DFT results

crystal; symmetry; case; experiment; theory; volume [Å³ per atom]
Ho5NiPb3; P63/mcm; -; -; PBEsol; 25.5
Mg2VF6; P42/mnm; -; -; r2SCAN+U; 11.4
Rb3AsS4; I-43m; -; -; r2SCAN+D3(BJ)-ATM; 31.0
NaCd2GaSe2S2; Fmm2, #42; -; -; rev-vdW-DF2; 26.5
Ba2AgCuS4; P4/mmm, #123; -; -; r2SCAN; 25.3
SrCaNi4F12; C2/m; -1% biaxial strain in the (001) plane; -; HSE06; 13.4
Ba2Sr4PbSnO2; Cmmm, #65; -; -; r2SCAN+rVV10; 28.9
MgZr6Fe2; Immm; -; -; r2SCAN; 20.5
LiTiPb2O6; R3, #146; -1.5% strain applied along the [1-100] axis; -; PBEsol; 12.5
Tl2Zn(SeO4)2·6H2O; P21/c; -; -; r2SCAN; 11.4
A15 Zr3Sn; -; -; volume 22.31 Å³/atom (diffraction); HSE06; 22.3
TiPdPtAu; I-4m2; -; -; r2SCAN; 15.5
MgSc2In; Fm-3m; -; -; TPSS; 22.1
TiVNb16; C2/m, #12; -; -; r2SCAN; 17.7
TaHf7N4; P3m1, #156; biaxial ε∥ = -1.6%, (0001) plane; -; r2SCAN; 14.8
V5Se4; I4/m, #87; -; -; GAM; 15.6
Ti5Pd2NiSi8; Pm, #6; biaxial ε∥ = +1%, (001) plane; -; PBEsol; 14.3
columbite-type NiV2O6; Pbcn; -; NiV2O6 (P-1): volume 10.88 Å³/atom (diffraction); r2SCAN+U; 9.8
MoIrGe; F-43m, #216; -; -; HISS+SOC; 16.7
MgLaNi2P2; P-3m1, #164; biaxial ε∥ = -1%, (11-20) plane; -; MACE-MPA-0 (machine-learned potential); 16.3
La2Pd3AuZn4; P-4m2, #115; -; -; r2SCAN; 19.7
PtIr2Cu3; P-6m2, #187; biaxial ε∥ = +2.25%, (0001) plane; -; r2SCAN-L; 14.0
Hf4InC2Sb; P-6m2, #187; -; -; r2SCAN; 17.5
orthorhombic LaInO3; Pnma; -; volume 13.97 Å³/atom (295 K, diffraction); r2SCAN; 14.1
AgAlGeTe4; I-4, #82; -; -; HSE06+D3; 29.3
Ni5SnP; P4/mmm, #123; -; -; PBEsol; 12.0
Ni(UO2)2(PO4)2·12H2O; P-1, #2; -; volume 10.12 Å³/atom (diffraction); r2SCAN+U+rVV10; 9.7
AuGeN; P63cm, #185; -; -; r2SCAN; 16.8
Ge2OBr2; C2/m, #12; -; -; r2SCAN+rVV10; 27.5
TmCuSb2; P4/nmm, #129; -; -; r2SCAN; 22.2
HoRh2B2C; I4/mmm; -; -; r2SCAN; 12.2
Cd2Hg2ZnTe5; I-4m2, #119; -; -; MACE-MPA-0 (machine-learned potential); 35.4